Simulation summary

crystal  symmetry  case  method  remark  result  lab value
CdSiN2  I-42d  -  r2SCAN meta-GGA  -  powder d 3.31 pm/V; largest d with pump and harmonic polarised alike 4.52 pm/V; Miller ratio 0.040 pm/V  -
Fr2CuScCl6  Fm-3m  -  r2SCAN+rVV10  -  field gradient Vzz (Fr) 0.00 ×10²¹ V/m²; field gradient Vzz (Cu) 0.00 ×10²¹ V/m²; field gradient Vzz (Sc) 0.00 ×10²¹ V/m²; field gradient Vzz (Cl) 9.09 ×10²¹ V/m²; field gradient's asymmetry (Cl) 0.00; quadrupole coupling size (Cl) 18.0 MHz  -
W2Al  I4/mmm, tetragonal  lattice parameters set to V2Al values  DFT (PBEsol)  -  lowest optical phonon at the zone centre (negative if imaginary) 173.3 cm⁻¹  -
Li3NbO4  Pmn2_1, orthorhombic  -  PBEsol+DMFT  -  largest lasting moment of a d shell in the paramagnet 0.000 μB; largest instantaneous moment of a d shell 1.401 μB  -
Cs2CeI2Br4  I4/mmm, tetragonal  -  r2SCAN shifted to the HSE06 gap with spin–orbit coupling  -  refractive index at 589 nm (across c) 2.08; refractive index at 589 nm (along c) 2.30  -
anatase TiO2  I41/amd  +1.5% uniaxial strain along [110]  DFT (PBEsol)  -  lowest optical phonon at the zone centre (negative if imaginary) 123.5 cm⁻¹; mean lattice thermal conductivity at 300 K 8.896 W/(m K); lattice thermal conductivity across the c axis at 300 K 10.82 W/(m K); lattice thermal conductivity along the c axis at 300 K 5.040 W/(m K); mean lattice thermal conductivity at 300 K with a single isotope of each element 8.922 W/(m K)  TiO2 (I41/amd): thermal conductivity = 13.9 W/(m K) (film, 345 nm, in the basal plane, 295 K, beam-offset time-domain thermoreflectance), thermal conductivity = 4.3 W/(m K) (film, 345 nm, along c, 295 K, time-domain thermoreflectance); TiO2 (anatase, I41/amd): thermal conductivity = 5.7 W/(m K) (300 nm polycrystalline sputtered film, through-thickness, electrical conductivity below 3 S/m, pulsed light heating thermoreflectance)
CdSe  Fm-3m  -  mBJ  -  calculated widest gap near the Fermi level 0.741 eV; calculated gap between filled and empty levels 0.741 eV  CdSe (hexagonal, P63mc): band gap = 1.74 eV
VTaO4  P21/c  -  DFT (PBEsol)  -  density of states within about 0.4 eV of the Fermi level 0.374 states/eV per atom; spin polarisation near the Fermi level 92.57 %; largest spin moment on one atom 1.511 μB  -
Ni2IrSn  P4/mmm, tetragonal  -  r2SCAN meta-GGA  -  log moment slope with log volume 2.47; hydrostatic bulk modulus 208 GPa  -
InAlAs (87.5% In)/InAsP (37.5% P) on a (001) InP substrate  -  -  HSE06 with spin–orbit coupling  -  electron barrier from the first layer into the second 0.001 eV; hole barrier from the first layer into the second 0.096 eV; calculated first layer's gap 0.600 eV; calculated second layer's gap 0.697 eV  -
Ca7In10  R-3m, rhombohedral  -  r2SCAN meta-GGA  -  plasma frequency 2.79 eV; rms Fermi velocity 4.48 ×10⁵ m/s; resistivity times mean free path 34.3 ×10⁻¹⁶ Ω m²; lowest plasma frequency 2.62 eV; highest plasma frequency 2.87 eV; resistivity times mean free path along best axis 33.6 ×10⁻¹⁶ Ω m²  -
KBiF6  P312, trigonal  -  DFT (PBEsol)  doubtful  volume 21 Å³ per atom  KBiF6 (P-4c2): volume = 17.33 Å³/atom (diffraction)
LiErSn  P6_3mc, hexagonal  -  r2SCAN meta-GGA  -  interband ε2 (3 eV) 10; interband ε2 (5 eV) 9.2  -
C9H12N2O3S  P-1, triclinic  -  r2SCAN+rVV10  -  electron density of states mass 5.8 m_e; effective density of conduction states at 300 K 3.5e+20 per cm³; distance to the next conduction band 0.15 eV; hole mass 12 m_e; hole density of states mass 12 m_e; effective density of valence states at 300 K 1e+21 per cm³  -
Sc5Ge2Bi2  Cmce  -  r2SCAN meta-GGA  -  unscreened plasma energy of free electrons 1.54 eV; least unscreened plasma energy over polarisations 1.00 eV; lowest plasmon 15.62 eV; sunlight absorbed by an opaque piece 53 %; daylight through a 10 nm film 30 %; width of hyperbolic range 0.00 eV  -
Cu2HgGeTe2Se2  C2, monoclinic  -  HSE06 hybrid DFT  -  calculated least direct gap 0.42 eV; calculated band gap with spin-orbit coupling 0.30 eV  -
NaLiZnO2  C2/m, monoclinic  -  r2SCAN meta-GGA  -  bulk modulus 59 GPa  -
Cs2YUSe4  P2/m, monoclinic  -  r2SCAN+rVV10  -  field gradient Vzz (Y) 1.57 ×10²¹ V/m²; field gradient's asymmetry (Y) 0.08  -
ZrNb6Sn6  P6/mmm, hexagonal  -  r2SCAN meta-GGA  -  plasma frequency 2.72 eV; rms Fermi velocity 3.85 ×10⁵ m/s; resistivity times mean free path 27.9 ×10⁻¹⁶ Ω m²; lowest plasma frequency 2.51 eV; highest plasma frequency 2.82 eV; resistivity times mean free path along best axis 26.2 ×10⁻¹⁶ Ω m²  -
K3VTe2Se2  Fmm2, orthorhombic  -  r2SCAN+rVV10 shifted to the HSE06 gap  -  refractive index at long wavelengths 2.44; electronic permittivity 5.97; refractive index at 589 nm 3.07; birefringence at long wavelengths 0.093; birefringence at 589 nm 0.275; onset of direct absorption at 1 per μm 1.54 eV  -
Ca2MnO3  Immm, orthorhombic  -  PET-OMat-S (machine-learned potential)  -  volume 13 Å³ per atom  -
Y3In4  R-3, rhombohedral  neutral B interstitial (B_{i}), 28-atom host supercell  r2SCAN meta-GGA  -  density of states within about 0.4 eV of the Fermi level 0.572 states/eV per atom  -
Zn3MnS4  P3m1, trigonal  -  HSE06 hybrid DFT  -  electronic permittivity 5.12; refractive index 2.26; birefringence 0.012; reflectance below the gap 0.150; electronic polarisability 22.1 Å³ per formula unit  -
ScRu5Ga4  P4/mmm  -  r2SCAN meta-GGA  -  states at the Fermi level 0.90 per eV per atom  -
In2SeS  P-3m1  -  DFT-LDA  -  mean electron effective mass 0.09 electron masses  -
La3YO6  Ia-3, cubic  -  r2SCAN meta-GGA  -  calculated least direct gap 3.73 eV  -
AlBP2  P3m1, trigonal  uniaxially strained by +1% along [11-20]  PBEsol+D3(BJ)  -  volume 16 Å³ per atom  -
In2Si2O7  C2/m  -  QSGW  -  calculated band gap 7.1 eV  -
In2Ga2P2SbAs  P2, monoclinic  -  vdW-DF3-opt2  -  formation energy -0.2 eV per atom  -
Ca3PdGa3Ge2  P-62m, hexagonal  +1% (0001) biaxial strain  v2-sregTM  -  density of states within about 0.2 eV of the Fermi level 0.314 states/eV per atom  -
CsAuI2Br  I4/mmm  -  r2SCAN+rVV10  -  energy above hull 0.0 meV/atom; cohesive energy 2.69 eV/atom; density 5.79 g/cm³; formation energy with spin-orbit coupling -0.877 eV/atom  -
Ba3Fe2RhO9  P6_3mc, hexagonal  -  r2SCAN+U  -  mean phonon frequency (Ba) 102 cm-1; mean phonon frequency (Fe) 241 cm-1; mean phonon frequency (Rh) 264 cm-1; mean phonon frequency (O) 371 cm-1  -